Calculated properties

formula, symmetry, system, method, remark, result, experiment
monoclinic Rb2Y2HfS6, No. 12, -, r2SCAN+rVV10, -, calculated smallest direct gap including spin–orbit coupling (SOC) 2.71 eV, -
La2RuIr3, P63/mmc, -, r2SCAN, -, product of resistivity and electron mean free path along the least favourable axis 31.7 ×10⁻¹⁶ Ω m², -
tetragonal AgIn3Sb2Te2, No. 115, -, HSE06+D3, -, calculated bandgap energy 0.61 eV, -
orthorhombic Ba3MoN4, No. 61, -, r2SCAN, -, effective LO phonon energy ħω_LO 39 meV, -
CsK4Hg3F12, Im-3, -, r2SCAN, -, net spin moment 0.05 Bohr magnetons per atom, -
Ca3Mn2Si3O12, I41/a, -, HSE06, -, calculated direct band gap 2.97 eV, -
Ga6AlPSb6, Imm2, -3% biaxial strain in the (001) plane, PBEsol, doubtful: the gap is so narrow that the bands may be inverted, average electron effective mass 0.04 m₀, -
trigonal TiMoTe3F, No. 156, -, r2SCAN+rVV10, -, shear modulus 26.9 GPa; Young's modulus 66.4 GPa; ν 0.23; density ρ 6.72 g/cm³; K 34.8 GPa; universal anisotropy 2.1, -
tetragonal CrGeSbO6, No. 102, -, r2SCAN+U, -, average Bader volume of Cr 7.6 Å3; average Bader volume of Ge 6.1 Å3; average Bader volume of Sb 8.8 Å3; average Bader volume of O 11.7 Å3, -
tetragonal BaGa2Al2, No. 139, -, r2SCAN, -, density ρ 4.89 g/cm³; E_hull (compound itself excluded from the hull) -22 meV per atom; cohesive energy (E_coh) 3.42 eV/atom; Fermi-level density of states 0.25 per eV per atom, -
BaSb2B2O7, R32, -, PBEsol, -, cell volume per atom 13.7 A^3/atom, -
trigonal CaFeTeO6, No. 149, -, r2SCAN+U, "Force constants that were fitted to randomly displaced supercells do give a clearly imaginary mode, which these waves may have missed", c_v at 298 K 0.522 J/(g K), -
triclinic FrAmW2O8, No. 2, -, r2SCAN+U, -, Am atomic magnetic moment μ(Am) 5.44 μB, -
trigonal LiPdAlF6, No. 163, -, r2SCAN shifted to the HSE06 gap, -, long-wavelength index of refraction 1.53; clamped-ion dielectric permittivity ε(∞) 2.33; refractive index at a wavelength of 589 nm 1.54; zero-frequency electronic birefringence Δn(0) 0.009; Δn at 589 nm 0.013; V_d 41, -
antifluorite K2S, -, -, r2SCAN, -, ΔE_f -1.27 eV/atom, "formation enthalpy = -380.6 kJ/mol (powder, 298.15 K, National Bureau of Standards selected value from evaluated thermochemical measurements)"
monoclinic NiAu2GaO6, No. 15, at 300 K, r2SCAN+U, -, median speed of heat-carrying phonons along the lowest-κ direction 1.6 km/s; median phonon scattering time for heat-carrying modes in the direction of poorest heat conduction 19 ps, -